| compound | volume of the unit cell [Å³], experimental |
|---|---|
| Y5C2I9 (P21/c, Z = 4, diffraction) | 2155 |
| Fe2O3 (R-3c, hexagonal axes, 30 atoms per cell, powder XRD) | 301.6 |